Simulation summary

Task: estimate the rigid-ion Morse (force field) result for ZnMg₃Si₂O₈ (Cm, monoclinic).
Answer: volume 9 Å³ per atom

Experimentally, Ca3GeO (Pm-3m) has a volume of 21.14 Å³/atom (diffraction).
Q: What does vdW-DF-cx give for Ca₃GeO (Imma, orthorhombic)?
A: The volume is 21 Å³ per atom.

Q: What does r²SCAN give for Au₂Ca₂O₃ (Pmm2, orthorhombic)?
A: The volume is 15 Å³ per atom.

Experiment gives Cd2GeO4 (Pnma) a volume of 13.54 Å³/atom (diffraction).
Task: estimate the r²SCAN result for olivine Cd₂GeO₄.
Answer: volume 14 Å³ per atom

As measured, TiB (Pnma) has a volume of 10.67 Å³/atom (diffraction).
Q: What does r²SCAN give for TiB (Pnma, orthorhombic)?
A: The volume is 11 Å³ per atom.

Q: What does r²SCAN+rVV10 give for AuAg₂GeSe₄ (I4̄, tetragonal)?
A: The volume is 25 Å³ per atom.

Task: estimate the r²SCAN+rVV10 result for Sc₅GeBi₄ (I4/m, tetragonal).
Answer: volume 26 Å³ per atom

Experiment gives unstrained CoPt3 (Pm-3m) a volume of 14.06 Å³/atom (diffraction).
Q: What does MEAM (force field) give for CoPt3 (Pm-3m) (+0.75% uniaxial strain along [110])?
A: The volume is 14 Å³ per atom.

Task: estimate the HSE result for InSc₂Ag₃Se₆ (C2/m, monoclinic).
Answer: volume 27 Å³ per atom

Task: estimate the r²SCAN+rVV10 result for Ag₂SbSe₃ (Cmc2₁, orthorhombic).
Answer: volume 28 Å³ per atom

Task: estimate the r²SCAN+rVV10 result for (NH4)2CO3·H2O (Pnma).
Answer: volume 8 Å³ per atom

Q: What does HSE give for GaSn (C2/m) (remark: doubtful: it relaxed to a cell whose proportions differ from the given one's by over 8%)?
A: The volume is 24 Å³ per atom.

In the lab, CsCl (Pm-3m) shows a volume of 34.84 Å³/atom (diffraction).
Q: What does revTPSS give for B2 CsCl?
A: The volume is 36 Å³ per atom.

Task: estimate the r²SCAN result for Ca2Pd2Hg (Immm).
Answer: volume 23 Å³ per atom

Task: estimate the rev-vdW-DF2 result for BiTeS₄ (P2/m, monoclinic).
Answer: volume 25 Å³ per atom

Task: estimate the HISS result for CdPb₄Se₂Te₃ (R3m, rhombohedral).
Answer: volume 31 Å³ per atom